Simulation summary

Within HSE06, the (010) surface of CuMoF6 (P-1) (ending in F over F and F, from the bulk band edges) is found to have a surface ionization potential of 7.8 eV. Within r2SCAN, MoV9 (C2/m) is found to have a volume dependence of the magnetic moment, ∂ln m/∂ln V of 6.61. Within PET-OMat-S (machine-learned potential), NaLi2BiBr6 (R3) is found to have a lowest optical phonon frequency at Γ (imaginary shown as negative) of 44.97 cm^-1. SnAuCa2 (Amm2) was studied in r2SCAN, where its imaginary dielectric function ε2 (interband only) at 3 eV equals 9.5 and its imaginary dielectric function ε2 (interband only) at 5 eV equals 4.8. Within r2SCAN+U, PtFeSr2O6 (P2_1/c) is found to have a calculated band gap in the presence of spin-orbit coupling of 0.00 eV. Within r2SCAN, Al3CuIrRhHf3 (P-6) is found to have an electron occupation of the 5d subshell per hafnium atom of 3.0, a band center ε_5d − EF of occupied Hf states of -2.91 eV, an electron occupation of the 4d subshell per rhodium atom of 8.3, a band center ε_4d − EF of occupied Rh states of -3.15 eV, an electron occupation of the 5d subshell per iridium atom of 7.9 and a band center ε_5d − EF of occupied Ir states of -3.47 eV. Within r2SCAN+SOC, electrons in MgP4 (P2_1/c) (remark: The undoped crystal's own electrons and holes change the coefficient by 10 μV/K or more up to 10¹⁸ per cm³ at 900 K, and the second set's often at heavier doping and lower temperature too. Those values hang on the gap, and on giving electrons and holes the same relaxation time. r2SCAN usually makes a gap too narrow. HSE06 gives these bands a gap of 1.20 eV) is found to have a thermopower S with 1e+18 carriers/cm³ at 300 K of -474 μV K⁻¹, a thermopower S with 1e+19 carriers/cm³ at 300 K of -280 μV K⁻¹, a thermopower S with 1e+20 carriers/cm³ at 300 K of -117 μV K⁻¹ and a thermopower S with 1e+21 carriers/cm³ at 300 K of -24 μV K⁻¹. Within r2SCAN, against HSE06's band edges, a Ge-for-P substitution (Ge_P) in wurtzite InP is found to have an acceptor ionization energy ΔEA from the valence band edge of 0.18 eV and a deepest defect level measured from the nearest band edge of 0.18 eV. TiBaS3 (P2_1/m) was studied in r2SCAN+rVV10, where its volume per atom equals 24 Å^3/atom. In experiments on TiBaS3 (P63/mmc), the volume is 22.92 Å³/atom (diffraction). Within r2SCAN, pseudowollastonite-type BaGeO3 (C2/c) is found to have a slope of Eg versus pressure of 47.5 meV/GPa, a calculated slope of Eg versus the natural logarithm of volume of -2.90 eV, a calculated volume deformation potential of the minimum direct band gap of -3.14 eV and a modulus of hydrostatic compression of 60.9 GPa. Hf3TiO8 (I-42m) was studied in r2SCAN, where its E_above_hull equals 35 meV per atom, its cohesive energy equals 7.52 eV/atom, its mass density equals 9.04 g/cm3 and its ΔHf (incl. SOC) equals -3.643 eV/atom. Within r2SCAN+U, MnCa6O8 (Fm-3m) (remark: without LO-TO splitting) is found to have a highest phonon wavenumber at q = 0 (without LO–TO splitting) of 525 cm^-1. AmBa2S6 (P4_2/nmc) was studied in r2SCAN+rVV10, where its E_above_hull equals 23 meV per atom, its cohesive energy equals 4.53 eV/atom, its mass density equals 5.08 g/cm3 and its ΔHf (incl. SOC) equals -1.713 eV/atom. Within HSE06, EuNpP2O8 (P-1) is found to have a calculated min. direct gap of 0.17 eV. In3TiHf2 (Cmmm) was studied in r2SCAN, where its volume per atom equals 21 Å^3/atom. Within BEEF-vdW, Zr2Hf2C (P4/mmm) (remark: doubtful) is found to have a N(E) within ~0.2 eV of EF of 1.230 states/eV per atom. In3Rh4Ni9 (P-43m) (double counting: fixed, bands: r2scan, kelvin: 600) was studied in r2SCAN+DMFT at 600 K with a fixed double counting, where its DMFT magnetic-ion character of the band-edge states (lesser of the two edge values, 0 if there is no gap or a broad band defines it) equals 0.00 %. Bi8Pt3Co (P2/m) was studied in r2SCAN, where its minimum over directions of the r2SCAN phonon-limited resistivity ρ at 300 K equals 16.35 uOhm cm. Within r2SCAN+U, CrP3O9 (C2/c) is found to have a Pugh's ratio B/G of 1.33, a vl of 7.00 km s⁻¹, a speed of sound (transverse waves) of 4.29 km s⁻¹, a Debye velocity of 4.73 km s⁻¹, a characteristic Debye temperature Θ of 611 K and a κ_min of 1.6 W m-1 K-1. Al2Ir2La (I4/mmm) was studied in PBEsol, where its lowest optical phonon frequency at Γ (imaginary shown as negative) equals 96.66 cm^-1. Within r2SCAN, Gd2Co7-type Fe7Th2 is found to have a dNN(Fe–Fe) of 2.51 Å and a closest Th–Fe contact distance of 2.98 Å. AuAgIr2Y4C2 (I4/mmm) was studied in PBEsol, where its formation enthalpy equals -0.6 eV/atom. YLa3As4 (Cmmm) (at the lattice parameters of La3YSb4) was studied in r2SCAN (remark: without LO-TO splitting), where its highest phonon wavenumber at q = 0 (without LO–TO splitting) equals 151 cm^-1. SnZnAg2S2Se2 (Fmm2) was studied in LDA, where its lowest optical phonon frequency at Γ (imaginary shown as negative) equals 38.47 cm^-1. Within r2SCAN, La2HfO5 (Cmcm) is found to have an average second-order on-site IFC of La atoms of 229 N/m, an average second-order on-site IFC of Hf atoms of 330 N/m and an average second-order on-site IFC of O atoms of 157 N/m. C2H6N4S (P-1) was studied in r2SCAN+rVV10, where its elastic modulus c44 equals 5.6 GPa, its elastic modulus c55 equals 3.7 GPa, its elastic modulus c66 equals 3.2 GPa, its elastic modulus c14 equals -0.7 GPa, its elastic modulus c15 equals -1.0 GPa and its elastic modulus c16 equals 0.3 GPa. Pd2IrLa3 (Cmmm) was studied in r2SCAN, where its DOS at EF with SOC equals 0.55 per eV per atom. Sn vacancy in Ca2Sn (Pnma) (in the growth that favours it most) was studied in r2SCAN with HSE06 band edges (remark: further charges may be stable), where its defect formation energy of the +2 charge state for EF at the valence band edge equals 0.48 eV, its defect formation energy of the +1 charge state for EF at the valence band edge equals 0.46 eV and its defect formation energy of the 0 charge state for EF at the valence band edge equals 0.78 eV. Within r2SCAN+rVV10, Pd(111) on BaSO4(100) (baryte structure) is found to have an interlayer distance at the interface of 2.16 Å. Within r2SCAN, In2ScLa2 (P4/mbm) is found to have a magnetic moment per atom of 0.0 Bohr magnetons per atom. a (010)-oriented NbSbF10 surface (P-1) (F-terminated, with F and F beneath) was studied in r2SCAN+rVV10, where its surface energy γ equals 0.1 J/m². Within HSE06, SrLiBS3 (Pnma) is found to have a calculated energy gap of 3.4 eV.